[DFT-PBEsol] body-centered cubic elemental barium: bulk modulus B = 9 GPa [experimental value: bulk modulus = 10.3 GPa (bcc)]
[EAM (force field)] D022 TiAl3 (I4/mmm) (remark: doubtful: it relaxed to a cell whose proportions differ from the given one's by over 8%): bulk modulus B = 49 GPa [experimental value: bulk modulus = 97 GPa (ultrasonic pulse echo)]
[DFT-r2SCAN] Th3C (Immm): bulk modulus B = 58 GPa
[PET-OMAD-S (machine-learned potential)] GaAlBP3 (P3m1, #156): bulk modulus B = 97 GPa
[PET-OMAD-S (machine-learned potential)] Hf2ZrC3 (P-3m1): bulk modulus B = 225 GPa
[DFT-r2SCAN] Y2TlN (P63/mmc): bulk modulus B = 91 GPa
[DFT-r2SCAN] Ca3GeN (Pm-3m): bulk modulus B = 61 GPa
[r²SCAN+rVV10] lutetium carbodiimide (R32, #155): bulk modulus B = 91 GPa
[DFT-PBEsol] beta-potassium bismuth disulfide: bulk modulus B = 42 GPa
[DFT-r2SCAN] scandium trialuminide (Pm-3m, #221), in the unit cell of RhAl3: bulk modulus B = 182 GPa [experimental value: unstrained ScAl3 (L12 ordered cubic, Pm-3m): bulk modulus = 91.5 GPa (298 K)]
[DFT-r2SCAN] Na4WO5 (I4, #79): bulk modulus B = 50 GPa
[PET-OMat-S (machine-learned potential)] Ta2RhAl5 (P4/mmm, #123): bulk modulus B = 141 GPa
[revPBE+D3(BJ)] Au2CuSn3 (P-31m, #162): bulk modulus B = 91 GPa
[DFT-PBE] rock-salt caesium fluoride, pressurized to 1 GPa: bulk modulus B = 26 GPa [experimental value: CsF (Fm-3m) at ambient pressure: bulk modulus = 25 GPa (295 K, average of room-temperature measurements in Landolt-Börnstein)]
[DFT-PBEsol] Mo (Im-3m), at 2.5 GPa: bulk modulus B = 292 GPa [experimental value: Mo (bcc, Im-3m) at ambient pressure: bulk modulus = 273 GPa (powder, 300 K, synchrotron XRD in diamond anvil cell)]
[DFT-PBEsol] CoAsS (P213): bulk modulus B = 159 GPa
[DFT-PBEsol] γ-copper monoiodide (F-43m, #216): bulk modulus B = 49 GPa [experimental value: bulk modulus = 35.5 GPa]
[EAM (force field)] Ti3Ta3Al2 (R32, #155): bulk modulus B = 123 GPa
[DFT-r2SCAN] CsCl-type NiGa: bulk modulus B = 177 GPa
[r²SCAN+rVV10] BaUMoO7 (Cmcm): bulk modulus B = 73 GPa
[DFT (LDA)] IrHg2 (P4/mmm, #123): bulk modulus B = 143 GPa
[DFT-PBEsol] CaAuAs (F-43m, #216): bulk modulus B = 70 GPa
[DFT-r2SCAN] W2Pt6In2P (P4/mmm, #123): bulk modulus B = 211 GPa
[DFT-PBEsol] alpha-anhydrous beryllium sulfate, biaxial ε∥ = -2.4%, (001) plane: bulk modulus B = 36 GPa